DFT results

Q: What does r²SCAN+DMFT at 600 K with a fixed double counting, paramagnetic give for YCo [I41/amd] (double counting: fixed, kelvin: 600)?
A: The theoretical paramagnetic-phase band gap from dynamical mean-field theory is 0.0 eV.

Task: estimate the GLLB-SC result for orthorhombic AlB2N3 [#44].
Answer: theoretical Eg 5.41 eV

Task: estimate the PBEsol+U result for ν-europium(III) borate.
Answer: maximum polar-mode LO frequency ωLO 1441 cm⁻¹

Q: What does DFT-PBEsol give for orthorhombic Sr4Fe4O11 [#65] (remark: not the ground state)?
A: The electronic density of states near the Fermi level (within about 0.4 eV) is 0.403 states/eV per atom, the spin polarisation near the Fermi level is -38.47 % and the largest atomic spin magnetic moment is 2.796 μ_B.
Measurements on it find an ordered moment of 3.55 μB (for Fe, the largest, as the other Fe site stays paramagnetic).

Q: What does DFT-r2SCAN give for YbCu4Ag [F-43m]?
A: The rigidity modulus is 40.1 GPa, the Young modulus is 107 GPa, the Poisson coefficient is 0.34, the density is 10.1 g/cc, the bulk modulus of elasticity is 110 GPa and the Ranganathan–Ostoja-Starzewski anisotropy index is 0.00.

Task: estimate the RPBE result for calcite-type gallium orthoborate [#167].
Answer: atomic volume 9.2 Å^3/atom
In experiments on it, the volume is 8.53 Å³/atom (100 K, diffraction).

Task: estimate the DFT-HSE06 result for monoclinic MgV2F6 [#12] (temperature: 300).
Answer: HSE06-BTE ratio of four-phonon to total scattering for heat-conducting modes at T = 300 K 9.0 % and MFP below which phonons contribute 50% of κ_lat at 300 K (HSE06, BTE) 21.0 nm

Q: What does BEEF-vdW give for tetragonal Pt3Ni5 [#119] (at the lattice parameters of Pt3Pd5)?
A: The electronic density of states near the Fermi level (within about 0.2 eV) is 1.786 states/eV per atom, the spin polarisation near the Fermi level is -84.90 % and the largest atomic spin magnetic moment is 0.882 μ_B.

Task: estimate the DFT-r2SCAN result for tetragonal La3AgZn2 (100) [#123] (top layer half a plane of La, then AgZn2).
Answer: work function 3.12 eV

Q: What does DFT-r2SCAN give for HfO2 [Pbcn]?
A: The Fröhlich polaron constant α of conduction electrons is 2.51, the electron-polaron binding energy Eb is 208 meV, the electron-polaron mass m_pol is 1.8 m_0 and the average longitudinal optical (LO) phonon energy is 80 meV.

Task: estimate the DFT-r2SCAN result for monoclinic Ba2Zn2In [#12].
Answer: number of 5p electrons per indium atom in filled states 3.4 and EF-referenced center of mass of the occupied In 5p partial DOS -1.52 eV

Task: estimate the DFT-HSE06 result for MoO3 [Ama2].
Answer: theoretical Eg 3.56 eV
Experiment gives MoO3 (α) a band gap of 3.0 eV (approximate, reported values vary from 2.7 to 3.2 eV).

Q: What does DFT-r2SCAN give for orthorhombic ytterbium oxide hydroxide (YbO(OH)) [#62]?
A: The shortest O–H distance is 0.99 Å and the shortest Yb–O distance is 2.17 Å.

Q: What does DFT-r2SCAN give for cubic Sr6GeO8 [#225]?
A: The stiffness matrix element C11 is 185 GPa, the stiffness matrix element C12 is 53.6 GPa and the stiffness matrix element C44 is 54.2 GPa.

Task: estimate the DFT-r2SCAN result for tetragonal YPd2Si2 [#139].
Answer: spectral extent of optical hyperbolicity 0.00 eV and mean interband ε″ (800–2500 nm) 27

Task: estimate the DFT-PBEsol result for tetragonal CaSe2 [#140].
Answer: min. optical phonon freq. at Γ (imag. as negative) 29.56 cm⁻¹, isotropic average of the lattice thermal conductivity tensor at 300 K 2.682 W/(m K), lattice thermal conductivity perpendicular to the c axis at 300 K 2.886 W/(m K), c-axis phonon thermal conductivity κph at T = 300 K 2.274 W/(m K) and average lattice thermal conductivity of the isotopically pure crystal at 300 K 2.725 W/(m K)